Simulation summary

Within r2SCAN meta-GGA, Cd₂SiS₄ [I4̄2m, #121] (uniaxial [100] strain of +2%) is found to have a lowest q = 0 optical phonon frequency ν_opt (minus sign if imaginary) of 62.34 cm⁻¹, an ε∞ (isotropic average) of 4.848 and a zero-frequency electronic refractive index (directional average) of 2.202.
Within HSE06 hybrid DFT, NaV₂O₆H [C2/c, #15] is found to have a theoretical VBM–CBM gap of 4.60 eV.
Within r2SCAN meta-GGA, Mo₂Rh₂Pt [C2/c, #15] is found to have a CIELAB lightness L* of 84, a CIELAB a* of 0.00, a CIELAB b* of 0.00 and a CIELAB chroma C* of 0.00.
Within r2SCAN meta-GGA, Ba₄In₆O₁₃ [Iba2, #45] is found to have a static dielectric constant κ of 17.3.
c-boron nitride was studied in r2SCAN meta-GGA, where its energy of cohesion equals 6.77 eV/atom. Experiment gives it a cohesive energy of 6.76 eV per atom (with the zero-point energy taken out).
Within PBE0, Al on Zn's site next to a vacancy of O in InGaZnO4 [P2/m] (an ordered alloy) is found to have a binding energy (energy cost of separating the pair) for (Al_Zn–V_O)••• from Al_Zn• + V_O•• of -0.85 eV and a binding energy (energy cost of separating the pair) for (Al_Zn–V_O)• from Al_Zn• + V_O× of -0.42 eV.
CeZrPd2Sb2 [C2/m] (+3% uniaxial strain along [11-20], other dimensions held) was studied in SevenNet-l3i5 (machine-learned potential), where its highest Gamma-point phonon wavenumber of the calculated cell equals 158.8 cm⁻¹, its E_strained − E_unstrained equals 9.823 meV/atom and its tension-positive uniaxial stress equals 4.532 GPa.
Cu(001) on W5Si3(101) (W5Si3 structure) was studied in r2SCAN+rVV10, where its interface separation energy equals 3.63 J m⁻², its work of adhesion (capped at twice the metal surface energy) equals 3.63 J m⁻², its angle of contact equals 37 degrees and its interface spacing equals 1.86 Å.
Within r2SCAN meta-GGA, FeAl [P4/mmm] is found to have a volume of 12.8 Å^3/atom. Experiment gives FeAl (Pm-3m) a volume of 12.32 Å³/atom (diffraction).
GeSiTe₃ [P3̄1m, #162] was studied in r2SCAN+rVV10, where its intraband plasma frequency for a-axis polarisation equals 2.93 eV, its b-axis plasma frequency equals 2.93 eV, its c-axis plasma frequency equals 2.28 eV and its highest Drude plasma frequency along any direction equals 2.93 eV.
rock-salt magnesium selenide was studied in GGA-PBEsol, where its theoretical widest band gap in the vicinity of the Fermi level equals 1.760 eV and its theoretical HOMO-LUMO energy gap ΔEHL equals 1.760 eV. When MgSe (zinc blende, F-43m) is measured, the band gap is 4.05 eV (300 K).
Sb₃Se₄ [C2/m, #12] was studied in r2SCAN+rVV10, where its formation energy per atom equals -0.14 eV/atom.
CsMg6Al5Te14 [P1] was studied in r2SCAN meta-GGA, where its net spin moment equals 0.00 μB per atom.
V₃W₂ [C2/m, #12] was studied in r2SCAN meta-GGA, where its 11 component of the elastic stiffness tensor in Voigt notation equals 290 GPa, its 12 component of the elastic stiffness tensor in Voigt notation equals 206 GPa, its 13 component of the elastic stiffness tensor in Voigt notation equals 222 GPa, its 22 component of the elastic stiffness tensor in Voigt notation equals 322 GPa, its 23 component of the elastic stiffness tensor in Voigt notation equals 205 GPa and its 33 component of the elastic stiffness tensor in Voigt notation equals 299 GPa.
CuZnRhO4 [Imma] was studied in r2SCAN+U, where its O 2p PDOS per atom integrated over occupied states equals 5.0 and its O 2p-band center vs. EF (occupied states) equals -4.15 eV.
Co₃Pt₄Cu [P4/mmm, #123] was studied in MACE-MPA-0 (machine-learned potential), where its lowest q = 0 optical phonon frequency ν_opt (minus sign if imaginary) equals 52.60 cm⁻¹.